Calculated properties

crystal & space group & case & experimental value & theory & result \\
\hline
Bi2FeF11 & Ibam & - & - & r2SCAN+U & net magnetic moment 0.00 μB/atom \\
Hf3Mn2Ag & P4/mmm & - & - & rev-vdW-DF2 & density of states within about 0.2 eV of the Fermi level 0.760 states/eV per atom \\
CuMgFeF6 & P4_2nm & - & - & r2SCAN+U & mean Bader basin volume (Cu) 9.3 Å³; mean Bader basin volume (Mg) 4.5 Å³; mean Bader basin volume (Fe) 9.2 Å³; mean Bader basin volume (F) 13.3 Å³ \\
Al2CO & I-42d & - & - & DFT (r2SCAN) & bulk over shear modulus 1.87; longitudinal sound speed 9.68 km/s; transverse sound speed 5.40 km/s; mean sound speed 6.02 km/s; Debye temperature 801 K; minimum lattice thermal conductivity 2.3 W/(m K) \\
La2Mo3O12 & C2/c & - & - & DFT (r2SCAN) & electron density of states mass 7.9 m_e; effective density of conduction states at 300 K 5.6e+20 per cm³; distance to the next conduction band 0.00 eV; hole mass 8.7 m_e; hole density of states mass 11 m_e; effective density of valence states at 300 K 9e+20 per cm³ \\
CaMg14FeO16 & Pmmm & - & - & r2SCAN+U & nearest neighbours (Fe–O) 2.02 Å; nearest neighbours (Mg–O) 2.02 Å; nearest neighbours (Ca–O) 2.14 Å \\
Na(H3PO4)(H2PO4) & P21/c & - & - & DFT (r2SCAN) & bulk modulus 30 GPa \\
Cs2SrPbBi2 & P-4m2 & - & - & DFT (PBEsol) & elastic constant C33 21.83 GPa; elastic constant C44 3.90 GPa; Poisson's ratio (Hill average) 0.357; longitudinal speed of sound in a polycrystal 1.949 km/s; transverse speed of sound in a polycrystal 0.919 km/s; elastic Debye temperature 86.21 K \\
wurtzite GaN & P6_3mc & +1.2% uniaxial strain along [1-100] & - & GFN1-xTB (tight binding) & energy relative to the unstrained cell 0.850 meV/atom; uniaxial stress, positive in tension 1.748 GPa \\
BeSnP2 & I-42d & interstitial P & - & r2SCAN with HSE06 band edges & zero phonon line (hole capture at charge -1) 0.99 eV; relaxation energy (hole capture at charge -1) 0.23 eV; mean phonon energy (hole capture at charge -1) 36 meV; lower bound on the Huang Rhys factor (hole capture at charge -1) 6.5; classical barrier to nonradiative capture (hole capture at charge -1) 0.63 eV; emission peak if radiative (hole capture at charge -1) 0.76 eV \\
Na2Sr2Ag15 & R-3m & - & - & DFT (r2SCAN) & formation energy -0.13 eV/atom \\
CrTaO4 & Pbcn & - & CrTaO4 (alloy, P42/mnm): band gap = 2.82 eV (UV-vis diffuse reflectance) & r2SCAN+U & calculated least direct gap 2.69 eV; calculated band gap with spin-orbit coupling 2.60 eV \\